## orthorhombic Ti5TaB9 (Cmcm)
DFT-r2SCAN results
total magnetic moment per atom: 0.00 Bohr magnetons per atom

## triclinic C14H10Al2Cl4O4 (P-1)
rVV10 results
remark: without LO-TO splitting
top zone-centre optical mode: 3130 cm-1

## monoclinic ErS2 (P2_1/c)
DFT-r2SCAN results
Bader partial charge averaged over Er sites: 1.97 e
Bader partial charge averaged over S sites: -0.99 e

## monoclinic FeNbTe3 (P2_1/m)
r2SCAN+rVV10 results
total magnetic moment per atom: 0.00 Bohr magnetons per atom

## tetragonal IrAu3Zn4 (P4/mmm)
DFT-r2SCAN results
real part of the relative permittivity at 633 nm: -15
ε2 at 633 nm: 14

## monoclinic In3Ga3AsP5 (Pm)
DFT-r2SCAN results
hole effective mass (harmonic mean over directions): 0.255 m0

## orthorhombic La3Ga8 (Immm)
DFT-r2SCAN results
atomic volume: 22.1 Å3/atom

## orthorhombic Cu3SeF2 (Immm)
SevenNet-0 (machine-learned potential) results
remark: doubtful: it relaxed to a cell whose proportions differ from the given one's by over 8%
E_form: -0.72 eV per atom

## orthorhombic zirconium triselenide (Cmcm)
r2SCAN+rVV10 results
atomic volume: 24.5 Å3/atom
measured: ZrSe3 (P21/m): volume = 23.89 Å³/atom (diffraction)

## Sr3Pa2ZrN6 (C2/m)
DFT-r2SCAN results
intensity reflection coefficient at 450 nm: 22 %
intensity reflection coefficient at 550 nm: 19 %
intensity reflection coefficient at 633 nm: 17 %
intensity reflection coefficient at 650 nm: 15 %

## tetragonal TbPd2Ge2 (I4/mmm)
DFT-r2SCAN results
Tb phonon band center: 83 cm-1
Pd phonon band center: 118 cm-1
Ge phonon band center: 175 cm-1

## Hf3RhPd2Ga3 (P-6)
DFT-r2SCAN results
intensity reflection coefficient at 450 nm: 53 %
intensity reflection coefficient at 550 nm: 53 %
intensity reflection coefficient at 633 nm: 54 %
intensity reflection coefficient at 650 nm: 54 %

## orthorhombic HgNO3I (Pnma)
OFR2 results
effective mass of electrons: 0.59 m0

## hexagonal Zr2N2Te (P6_3/mmc), (11-20) slab, d_slab = 5.5 Å
HISS results
calculated band gap: 1.65 eV

## amorphous Hf30Nb27Ti23La20 oxide
r2SCAN+rVV10 results
remark: a learned potential made the glass
electronic dielectric constant εel: 4.52
static permittivity εs: 22.8

## orthorhombic CoPt3Ni3 (Imm2), at the lattice parameters of CoAu3Ni3
DFT-HSE06 results
density of electronic states g(E) within roughly 0.2 eV on either side of the Fermi level: 0.328 states/eV per atom
spin polarization near EF: -26.53 %
maximum site-projected spin moment: 2.401 Bohr magnetons

## rhombohedral Cs3Y2(NH2)9 (R-3c)
DFT-r2SCAN results
n-type DOS effective mass: 0.44 m0
NC (300 K): 7.3e+18 per cm³
splitting between the lowest and second-lowest conduction bands: 1.21 eV
hole effective mass mh*: 5.4 m0
valence band DOS mass: 3.4 m0
300 K effective density of valence-band states NV: 1.6e+20 per cm³

## CoNi3Fe2 (P2/m)
DFT-PBEsol results
K0: 222 GPa

## cubic InMo4Se8 (F-43m)
DFT-HSE06 results
calculated band gap: 0.96 eV

## NiAs-type titanium monosulphide, (20-21) slab
DFT-r2SCAN results
WF: 3.36 eV

## trigonal Ti5Co7 (P-3m1)
DFT-r2SCAN results
remark: doubtful; without LO-TO splitting
top zone-centre optical mode: 348 cm-1

## BaGa3 (P63/mmc)
DFT-r2SCAN results
wavelength of the reflectance dip: 490 nm
reflectance at the dip minimum: 52 %

## tetragonal ordered In2CS0.5Se0.5 (I-4)
SOGGA results
remark: without LO-TO splitting
top zone-centre optical mode: 622 cm-1

## monoclinic Na5SbO5 (C2/c)
DFT-HSE06 results
calculated minimum direct band gap: 3.41 eV
bandgap calculated with spin–orbit coupling (SOC): 3.41 eV
calculated lowest direct energy gap with spin–orbit effects: 3.41 eV